With SCAN, we obtain for rock-salt lithium iodide an average volume per atom of 27.1 A^3/atom. As measured, LiI (Fm-3m) has a volume of 27.00 Å³/atom (diffraction).
With DFT (PBEsol), we obtain for cubic NbMoCo<sub>4</sub> (space group F-43m) an a of 6.581 Å.
Calculations on tetragonal MgTi<sub>10</sub>H<sub>8</sub> (space group I4/mmm) with DFT (PBE) yield a net magnetization of 0.00 μB per atom.
With r2SCAN meta-GGA, we obtain for 2H-LiNbS<sub>2</sub> (space group P6<sub>3</sub>/mmc) a theoretical lowest direct bandgap of 1.774 eV.
Calculations on tetragonal Zr<sub>2</sub>Ag (space group I4/mmm) with r2SCAN meta-GGA yield an average volume per atom of 21.3 A^3/atom. Measurements on it find a volume of 21.08 Å³/atom (diffraction).
With MACE-MPA-0 (machine-learned potential), we obtain for trigonal SrGaSnH (space group P3m1) an enthalpy of formation of -0.49 eV/atom.
With r2SCAN meta-GGA, we obtain for monoclinic Pb(SCN)Cl (space group C2/m) a theoretical bandgap energy of 3.16 eV.
With r2SCAN meta-GGA, we obtain for tetragonal La<sub>2</sub>YIn (space group P4/mmm) a net magnetization of 0.00 μB per atom.
With DFT (PBEsol), we obtain for NaCl-type cadmium sulfide a mass density of 6.076 g/cm3, an average nearest-neighbor distance of 2.703 Å, an a of 5.405 Å and a shortest distance between cadmium and a neighbouring atom of 2.703 Å. Experiment gives it a = 5.464 Å (powder). Experiment gives CdS (greenockite, hexagonal, P63mc) a density of 4.82 g/cm³.
Calculations on tetragonal Ti<sub>3</sub>Ta<sub>2</sub>Sb (space group P4/mmm) with r2SCAN meta-GGA yield an average volume per atom of 17.9 A^3/atom.
With r2SCAN meta-GGA, we obtain for L12 PtAu<sub>3</sub> (remark: doubtful: it includes the strain energy of another functional's geometry) an alloy formation energy referenced to the Fm-3m phases of platinum and gold of 36.35 meV atom⁻¹.
Calculations on rock-salt rubidium hydride (space group Fm-3m) with DFT (PBE) yield a Voigt–Reuss–Hill shear modulus of 8.59 GPa, a modulus of elasticity (Hill average) of 20.62 GPa, an elastic tensor component C<sub>11</sub> of 24.37 GPa, an elastic tensor component C<sub>12</sub> of 5.04 GPa and an elastic tensor component C<sub>44</sub> of 7.93 GPa.
With DFT (PBE), we obtain for monoclinic KB<sub>3</sub>O<sub>4</sub>F<sub>2</sub> (space group P2<sub>1</sub>) an average volume per atom of 16.0 A^3/atom.
With DFT (PBEsol), we obtain for trigonal Li<sub>2</sub>ZrN<sub>2</sub> (lithium zirconium nitride) (space group P-3m1) (+1% uniaxial strain along [11-20]) a lowest Γ-point phonon frequency excluding acoustic modes (imaginary reported as negative) of 202.6 cm⁻¹, an isotropic average of the lattice thermal conductivity tensor at 300 K of 12.76 W m-1 K-1, an in-plane (⊥ c) lattice thermal conductivity at 300 K of 15.50 W m-1 K-1, a c-axis lattice thermal conductivity at 300 K of 7.289 W m-1 K-1 and a lattice thermal conductivity (κ<sub>xx</sub> + κ<sub>yy</sub> + κ<sub>zz</sub>)/3 at 300 K with one isotope per element of 13.07 W m-1 K-1.
With r2SCAN meta-GGA, we obtain for ReAlSi (space group P4/mmm) an enthalpy of formation of -0.45 eV/atom.
With HSE06 hybrid DFT, we obtain for lanarkite-type Pb<sub>2</sub>O(SeO<sub>4</sub>) a theoretical bandgap energy of 3.57 eV.